FeCo2Ga (space group Fm-3m) ((001) plane strained biaxially by +1.6%) was studied in DFT-LDA, where its magnetic moment per atom equals 1.27 μB per atom. When unstrained FeCo2Ga (Fm-3m) is measured, the saturation moment per atom is 1.292 μB.
Rb3U2TiTe6 (space group C2/m) was studied in r²SCAN+rVV10, where its magnitude of m_s(U) with SOC equals 2.47 Bohr magnetons, its magnitude of m_s(Ti) with SOC equals 1.39 Bohr magnetons and its net spin magnetic moment including spin–orbit interaction equals 6.79 μB per formula unit.